{"compound": "KMgBi", "space_group": "P4/nmm", "expt.": "band gap = 0.02 eV (single crystal, 5.2 K, scanning tunnelling spectroscopy)", "method": "HSE06", "calculated bandgap [eV]": 1.05}
{"compound": "Ca2RhPdZn", "space_group": "Imm2", "method": "r²SCAN", "G [GPa]": 31.4, "modulus of elasticity [GPa]": 82.6, "transverse contraction ratio": 0.32, "ρ [g/cc]": 5.72, "K [GPa]": 73.4, "A^U": 0.52}
{"compound": "Pd3CuGa", "space_group": "Cmcm", "method": "r²SCAN", "G [GPa]": 52.0, "modulus of elasticity [GPa]": 142, "transverse contraction ratio": 0.36, "ρ [g/cc]": 10.8, "K [GPa]": 174, "A^U": 2.5}
{"compound": "MoO2F2", "space_group": "Pmc21", "system": "electrons as charge carriers", "method": "r²SCAN + spin-orbit coupling", "S (600 K, doping 1e+18 cm⁻³) [μV K⁻¹]": -678, "S (600 K, doping 1e+19 cm⁻³) [μV K⁻¹]": -479, "S (600 K, doping 1e+20 cm⁻³) [μV K⁻¹]": -281, "S (600 K, doping 1e+21 cm⁻³) [μV K⁻¹]": -87}
{"compound": "CuGaI2Br2", "space_group": "C2", "method": "r²SCAN+rVV10", "splitting of the top two valence bands [eV]": 0.00}
{"compound": "BaMn2V2O8", "space_group": "I41/acd", "method": "r²SCAN+U", "highest phonon frequency ω_max [cm⁻¹]": 893, "mean phonon frequency [cm⁻¹]": 356, "Debye temperature θ_D from the average phonon frequency [K]": 683, "widest gap in the phonon density of states [cm⁻¹]": 290, "vibrational zero-point energy [meV atom⁻¹]": 66.3, "specific isochoric heat capacity c_v at T = 298 K [kJ/(kg K)]": 0.521}
{"compound": "Ca2Ni2Zn", "space_group": "Immm", "method": "r²SCAN", "absolute value of the nuclear quadrupole coupling constant of nickel [MHz]": 16.4, "highest nuclear quadrupole resonance frequency of nickel [MHz]": 8.76, "Zn-site V_zz [×10²¹ V/m²]": 6.41, "asymmetry parameter η of the Zn EFG tensor": 0.85, "absolute value of the nuclear quadrupole coupling constant of zinc [MHz]": 18.9, "highest nuclear quadrupole resonance frequency of zinc [MHz]": 5.12}
{"compound": "Pb4CdSTe4", "space_group": "R-3m", "system": "-0.8% biaxial strain in the (0001) plane", "method": "PET-OMAD-S (machine-learned potential)", "strain energy per atom [meV atom⁻¹]": 0.713, "direction-averaged in-plane stress σ_ip (positive for tension) [GPa]": -0.497}
{"compound": "In7AsP6", "space_group": "Cmc21", "method": "r²SCAN+rVV10", "energy relative to competing phases [meV atom⁻¹]": 7}
{"compound": "Ir2GeSi", "space_group": "Pmn21", "method": "r²SCAN", "Ge-site V_zz [×10²¹ V/m²]": -8.35, "asymmetry parameter η of the Ge EFG tensor": 0.13, "absolute value of the nuclear quadrupole coupling constant of germanium [MHz]": 39.6, "highest nuclear quadrupole resonance frequency of germanium [MHz]": 6.59, "Si-site V_zz [×10²¹ V/m²]": -2.92, "asymmetry parameter η of the Si EFG tensor": 0.33}
{"compound": "ErCu3O2(SeO3)2Cl francisite", "method": "r²SCAN+U", "Se-site V_zz [×10²¹ V/m²]": -35.6, "asymmetry parameter η of the Se EFG tensor": 0.02, "Cl-site V_zz [×10²¹ V/m²]": -5.19, "asymmetry parameter η of the Cl EFG tensor": 0.07, "absolute value of the nuclear quadrupole coupling constant of chlorine [MHz]": 10.2, "highest nuclear quadrupole resonance frequency of chlorine [MHz]": 5.13}
{"compound": "ZnInAsTe", "space_group": "R3m", "system": "As(3d) photoemission peak, reference: arsenic, in space group 166", "method": "r²SCAN", "core-level binding energy referenced to the VBM [eV]": 40.07, "XPS binding energy shift [eV]": -1.63, "initial-state CLS [eV]": -1.86, "core-level shift due to final-state effects [eV]": 0.24}
{"compound": "HfTiZnAl", "space_group": "P4mm", "method": "r²SCAN", "width of the photon-energy range with hyperbolic dispersion [eV]": 0.00, "average interband ε₂ between 800 and 2500 nm": 41}
{"compound": "KAgHgS2", "space_group": "C2/m", "system": "+3% biaxial strain in the (010) plane", "method": "PBEsol", "electron band mass [m0]": 0.16}
{"compound": "RbNaPbO3", "space_group": "P21/m", "method": "r²SCAN+rVV10", "formation energy per atom [eV/atom]": -1.40}
{"compound": "MnRhCoAl", "space_group": "F-43m", "method": "LDA", "formation energy per atom [eV/atom]": -0.41}
{"compound": "Pd2PtCu9", "space_group": "P4/mmm", "method": "r²SCAN", "nearest-neighbour Cu–Cu distance [Å]": 2.59, "d_NN(Pd–Cu) [Å]": 2.60, "d_NN(Pt–Cu) [Å]": 2.60}
{"compound": "Na3Tl3CrBr8", "space_group": "C2/m", "method": "r²SCAN+U+rVV10", "depth of the other spin channel's band edge below the valence band maximum [eV]": 0.85, "E_CBM(opposite spin) − E_CBM [eV]": 0.87}
{"compound": "Ba6Pt2Au", "space_group": "P-31m", "method": "r²SCAN+rVV10", "imaginary dielectric function ε_2 (interband only) at 0.5 eV": 22, "imaginary dielectric function ε_2 (interband only) at 0.75 eV": 19, "imaginary dielectric function ε_2 (interband only) at 1 eV": 20, "imaginary dielectric function ε_2 (interband only) at 1.25 eV": 19, "imaginary dielectric function ε_2 (interband only) at 1.5 eV": 15, "imaginary dielectric function ε_2 (interband only) at 2 eV": 7.4}
{"compound": "Fe4Al13", "space_group": "C2/m", "method": "r²SCAN", "ω_p [eV]": 1.50, "rms Fermi velocity ⟨v_F²⟩^(1/2) [×10⁵ m/s]": 2.10, "ρ_0λ product [×10⁻¹⁶ Ω m²]": 51.4, "plasma frequency along the direction where it is lowest [eV]": 1.17, "plasma frequency along the direction where it is highest [eV]": 1.94, "electrical resistivity times electron mean free path (ρ·λ) for transport along the best axis [×10⁻¹⁶ Ω m²]": 31.5}
{"compound": "Ba3Rh2RuO9", "space_group": "R3m", "method": "r²SCAN", "magnetisation μ_0M [T]": 0.11}
{"compound": "MoRu2Co", "space_group": "P-6m2", "system": "(11-20) slab, 4.0 Å film", "method": "HSE06", "work function φ [eV]": 4.06}
{"compound": "Sr2TaO4", "space_group": "I4/mmm", "method": "r²SCAN", "cell volume per atom [A^3/atom]": 14.6}
{"compound": "NbN", "space_group": "I41md", "expt.": "NbN (hexagonal epsilon-NbN, P63/mmc): Poisson's ratio = 0.272 (ceramic, 300 K, ultrasonic interferometry), longitudinal speed of sound = 8.77 km/s (ceramic, 300 K, ultrasonic interferometry), transverse speed of sound = 4.91 km/s (ceramic, 300 K, ultrasonic interferometry), Debye temperature = 738 K (ceramic, 300 K, from elastic constants, ultrasonic interferometry)", "method": "rev-vdW-DF2", "C33 [GPa]": 617.5, "C44 [GPa]": 210.9, "ν_VRH": 0.206, "polycrystalline longitudinal sound velocity [km/s]": 8.842, "transverse elastic wave velocity in the polycrystal [km/s]": 5.378, "θ_D from elastic constants [K]": 795.2}
{"compound": "Cm2WN4", "space_group": "Fddd", "method": "r²SCAN", "density of states effective mass for electrons [m0]": 0.41, "effective density of states at the conduction band edge at room temperature [per cm³]": 6.5e+18, "CB1–CB2 separation within the CBM spin channel [eV]": 1.21, "hole effective mass m_p* [m0]": 1.8, "hole density-of-states effective mass [m0]": 3.1, "N_v at room temperature [per cm³]": 1.4e+20}
{"compound": "Ba2AgAu4Sn3", "space_group": "P-4m2", "method": "r²SCAN", "n(Sn 5s) per atom summed over filled states": 1.7, "mean energy of the filled tin 5s states measured from the Fermi level [eV]": -7.33, "n(Sn 5p) per atom summed over filled states": 3.3, "mean energy of the filled tin 5p states measured from the Fermi level [eV]": -2.70}
{"compound": "Ag2Au2Al", "space_group": "Cmc21", "method": "r²SCAN", "Ag 4d PDOS at E_F (states/eV/Ag atom)": 0.050, "Au 5d PDOS at E_F (states/eV/Au atom)": 0.076, "Al 3p PDOS at E_F (states/eV/Al atom)": 0.45}
{"compound": "BaW6Br3Cl11", "space_group": "P1", "system": "(011) slab", "method": "r²SCAN", "surface energy [J m-2]": 0.12}
{"compound": "Ca3Se2S", "space_group": "Cc", "method": "HSE06", "calculated E_g^dir [eV]": 4.15}
{"compound": "GeSiSe3", "space_group": "C2/m", "method": "HSE06 with spin-orbit coupling", "electron density-of-states effective mass on the n side [m0]": 0.62, "calculated excess of the smallest direct bandgap over the fundamental bandgap [eV]": 0.03}
{"compound": "Ir7Ni", "space_group": "Fm-3m", "system": "-1.5% uniaxial strain along [110]", "method": "PBEsol", "cell volume per atom [A^3/atom]": 13.7}
{"compound": "LiCu2SbS4", "space_group": "I-42m", "method": "r²SCAN+rVV10", "net magnetic moment μ [μB per atom]": 0.00}